{"formula": "Ca(BH4)2 (P42/m, Z = 2, powder, synchrotron X-ray diffraction)", "source": "measured", "unit cell volume [Å³]": 204.5}
{"formula": "Li3RuO4 (P2/c, 16 atoms per cell, 293 K, diffraction)", "source": "measured", "unit cell volume [Å³]": 143.4}
{"formula": "KMgP3O9 (P-6c2, Z = 2, diffraction)", "source": "measured", "unit cell volume [Å³]": 369.2}
{"formula": "SmPdIn (Fe2P type, P-62m, 9 atoms per cell)", "source": "measured", "unit cell volume [Å³]": 200.7}
{"formula": "Mg3Nd (Fe3Al type (D0_3), Fm-3m, Z = 4)", "source": "measured", "unit cell volume [Å³]": 403.7}
{"formula": "CeSn3 (L1_2, Pm-3m, 4 atoms per cell)", "source": "measured", "unit cell volume [Å³]": 104.5}
{"formula": "Na3B6PO13 (Pnma, Z = 4, diffraction)", "source": "measured", "unit cell volume [Å³]": 1023}
{"formula": "CoAsS (cobaltite, P213, Z = 4)", "source": "measured", "unit cell volume [Å³]": 172.8}
{"formula": "KBO2 (R-3c, hexagonal axes, Z = 18, diffraction)", "source": "measured", "unit cell volume [Å³]": 1032}
{"formula": "C11H8Br2 (P21, 42 atoms per cell, 150 K, diffraction)", "source": "measured", "unit cell volume [Å³]": 519.7}
{"formula": "LaCo2B2 (I4/mmm, Z = 2, powder, X-ray diffraction)", "source": "measured", "unit cell volume [Å³]": 133.6}
{"formula": "ErMnO3 (hexagonal, P63cm, 30 atoms per cell)", "source": "measured", "unit cell volume [Å³]": 369.5}
{"formula": "Cu2CdSnS4 (tetragonal, I-42m, 16 atoms per cell)", "source": "measured", "unit cell volume [Å³]": 338.7}
{"formula": "Mo6Te8 (trigonal Chevrel phase, R-3, hexagonal axes, 42 atoms per cell, hexagonal setting, diffraction)", "source": "measured", "unit cell volume [Å³]": 1048}
{"formula": "KNiAsO4 (R-3, hexagonal axes, Z = 6)", "source": "measured", "unit cell volume [Å³]": 610.7}
{"formula": "BaZn (CsCl type, Pm-3m, 2 atoms per cell)", "source": "measured", "unit cell volume [Å³]": 68.42}